According to r²SCAN, D024 TiPd3 has a heat of formation of -0.66 eV/atom. As measured, it has a formation enthalpy of -260 kJ/mol (powder, direct synthesis calorimetry).
At the PBEsol level, RhAuCd2In2 in #123 ((4+4) SL) shows a heat of formation of -0.16 eV/atom.
According to r²SCAN, Sc3Mg4In in #71 has a heat of formation of -0.16 eV/atom.
At the r²SCAN0 level, ZnSeO3 (zinc selenite) in #61 shows a heat of formation of -1.22 eV/atom. Experimentally, ZnSeO3 (phase not stated) has a formation enthalpy of -155.9 kcal/mol (298 K).
According to r²SCAN, orthorhombic germanium disulphide has a heat of formation of -0.40 eV/atom. In experiments on GeS2 (phase not stated), the formation enthalpy is -125.4 kJ/mol (298 K).
At the r²SCAN level, La12Cr5C15 in P-62m shows a heat of formation of -0.27 eV/atom.
At the optB88-vdW level, YZn2Al in #166 shows a heat of formation of -0.35 eV/atom.
According to GAM, CaZn2WO6 in #146 (remark: doubtful: it includes the strain energy of another functional's geometry) has a heat of formation of -1.73 eV/atom.
At the r²SCAN level, Cu2Au5 in C2/c shows a heat of formation of -0.01 eV/atom.
At the r²SCAN level, Y2Mg3Rh2 in #12 shows a heat of formation of -0.52 eV/atom.
According to HSE06, PtGaGe in #216 (remark: doubtful: it includes the strain energy of another functional's geometry) has a heat of formation of -0.57 eV/atom.
According to r²SCAN, LaHgSbS in #166 has a heat of formation of -1.25 eV/atom.
At the r²SCAN+U level, CoNbF6 in #7 shows a heat of formation of -2.88 eV/atom.
At the r²SCAN level, Gd3SbO7 in #63 shows a heat of formation of -3.16 eV/atom.
At the r²SCAN+U+rVV10 level, C2H10CrN2O4 in #19 shows a heat of formation of -0.69 eV/atom.
At the HSE06 level, ordered Zr0.5Ti0.5VN2 in #47 (remark: doubtful: it includes the strain energy of another functional's geometry) shows a heat of formation of -1.35 eV/atom.
At the r²SCAN level, Rh2HfGe in #63 shows a heat of formation of -0.86 eV/atom.
At the PBEsol level, SrSiF6 (strontium silicofluoride) in #148 (remark: doubtful: it relaxed to a cell whose proportions differ from the given one's by over 8%) shows a heat of formation of -3.54 eV/atom.
According to r²SCAN, orthorhombic lanthanum orthochromite has a heat of formation of -3.19 eV/atom. Experimentally, it has a formation enthalpy of -1536 kJ/mol (298.15 K, from solid-state cell emf measured at 875-1175 K).
According to MS1, ordered SrMgSe0.5S1.5 in #25 has a heat of formation of -1.83 eV/atom.
At the SCAN+rVV10 level, Mn5B2Ge in #140 (remark: doubtful: it includes the strain energy of another functional's geometry) shows a heat of formation of -0.30 eV/atom.
At the r²SCAN level, Sr2InSn in #225 shows a heat of formation of -0.60 eV/atom.
According to PBEsol, Ga3Zr8Si5Te8 in P-4m2 has a heat of formation of -0.83 eV/atom.
According to AM05, YTaN2O in Pmc21 has a heat of formation of -2.14 eV/atom.